Computed values

We ran r2SCAN+rVV10 on thallium hexachloroosmate (space group C2/m) and found that its net spin moment is 0.0 Bohr magnetons per atom.
We ran r2SCAN+D4 on Nb3Te2Br4 (space group C2/m) and found that its net spin moment is 0.0 Bohr magnetons per atom.
When KNp2Cl8 (space group P-1) is calculated with r2SCAN+U, the net spin moment is 0.6 Bohr magnetons per atom.
When Ni2P (space group P-62m) is calculated with HSE06, the net spin moment is 0.0 Bohr magnetons per atom.
When CuRhO2 (space group P6_3/mmc) is calculated with r2SCAN+U, the net spin moment is 0.0 Bohr magnetons per atom.
We ran optB86b-vdW on ilmenite-type cadmium metagermanate and found that its net spin moment is 0.0 Bohr magnetons per atom.
When Fe3GaCd2 (space group P4/mmm) (same cell size and shape as Fe3GaAl2) is calculated with HSE06 (remark: doubtful), the net spin moment is 1.2 Bohr magnetons per atom.
We ran r2SCAN on HfNiRhPd (space group Pmmm) and found that its net spin moment is 0.1 Bohr magnetons per atom.
When Ca2CuPo4O10Cl2 (space group P-1) is calculated with r2SCAN+U, the net spin moment is 0.0 Bohr magnetons per atom.
When Co5Pd2Ni5 (space group C2/m) (-2% biaxial strain in the (010) plane) is calculated with r2SCAN, the net spin moment is 1.1 Bohr magnetons per atom.
When Mg2Ni3Zn (space group P6_3/mmc) is calculated with r2SCAN, the net spin moment is 0.0 Bohr magnetons per atom.
We ran r2SCAN on Fe3Co3Si2 (space group R3m) and found that its net spin moment is 1.4 Bohr magnetons per atom. Experiment gives Fe1.5Co1.5Si (alloy, Fm-3m) a saturation moment per atom of 1.405 μB (1.8 K, SQUID magnetometry).
When CaMnSi2O6 (space group R-3) (uniaxial [11-20] strain of -3%) is calculated with PBEsol, the net spin moment is 0.5 Bohr magnetons per atom.
We ran r2SCAN+U on Cu2NiO3 (space group Pmmn) and found that its net spin moment is 0.0 Bohr magnetons per atom.
When WMo2N6 (space group P3m1) is calculated with r2SCAN, the net spin moment is 0.0 Bohr magnetons per atom.
We ran HSEsol on TmTh2Pt2AgPbSn2 (space group P3m1) (remark: 4f moments left out) and found that its net spin moment is 0.0 Bohr magnetons per atom.